Calculated properties

## Sr2GeS4 (P21)
DFT-PBE results
net magnetic moment: 0.00 μB per atom

## orthorhombic barium thioaluminate (Cccm, no. 66)
DFT-PBE results
volume: 26.2 Å³ per atom

## orthorhombic CaBiO$_{2}$I (Cmcm, no. 63)
r²SCANh results
calculated band gap: 3.92 eV

## In2Ga3Sb3N8 (Pm)
DFT-r2SCAN results
mean distance from the Sb site to its 4 nearest neighbours: 2.334 Å

## tetragonal intermetallic ThCoIn$_{5}$ (P4/mmm, no. 123)
r²SCAN, from the optical spectrum results
plasma energy of the free electrons: 3.60 eV

## rhombohedral NaSbSe$_{2}$ (R$\bar{3}$m, no. 166)
DFT-r2SCAN results
density: 4.86 g/cm³
energy above competing phases: 33 meV/atom
cohesive energy: 2.89 eV/atom
measured: NaSbSe2 (β, NaCl type, high-temperature modification, Fm-3m): density 4.68 g/cm³ (directly measured, not X-ray density)

## monoclinic calcium iron oxide Ca$_{4}$FeO$_{5}$ (C2, no. 5)
r²SCAN+U results
density: 3.79 g/cm³
energy above competing phases: 32 meV/atom

## ScOsB2 (Pnma)
DFT-r2SCAN results
density: 9.47 g/cm³
cohesive energy: 6.87 eV/atom
states at Fermi level: 0.31 per eV per atom

## trigonal indium gallium selenide InGaSe$_{2}$ (P3m1, no. 156), isolated sheet, layer count 4
PBE+D3(BJ) results
cleavage energy: 0.31 J/m²

## tetragonal potassium tetrafluoroaurate (I4/mcm, no. 140)
DFT-PBE results
formation energy: -1.79 eV per atom

## Cs3Sb7 (Cm)
HSEsol results
volume: 46.4 Å³ per atom

## thiogallate-type cadmium aluminum selenide
rev-vdW-DF2 results
calculated least direct gap: 1.96 eV
measured: band gap 3.08 eV (13 K, optical energy gap)

## tetragonal Cd$_{2}$STe (P$\bar{4}$m2, no. 115), biaxially strained by +1.5% in the (001) plane, cell otherwise fixed
Stillinger-Weber (force field) results
energy relative to the unstrained cell: 4.315 meV/atom
mean in-plane stress, positive in tension: 1.555 GPa

## 3C-SiC (F-43m), -1% uniaxial strain along [001]
DFT-PBEsol results
hole mass (harmonic mean over directions): 0.489 m_e
energy relative to the unstrained cell: 1.161 meV/atom
uniaxial stress, positive in tension: -3.104 GPa
measured: unstrained SiC (3C, F-43m): hole mass 0.45 m_e

## hexagonal scandium molybdenum aluminum carbide ScMo$_{2}$AlC$_{2}$ (P6$_{3}$/mmc, no. 194)
DFT-r2SCAN results
width of the hyperbolic range of photon energy: 0.00 eV
chroma C*: 3
lightness L*: 71
redness a*: 1
yellowness b*: 2
least plasma energy over polarisations: 2.44 eV

## IrBS3 (R-3, rhombohedral)
DFT-r2SCAN results
density: 5.97 g/cm³
cohesive energy: 4.89 eV/atom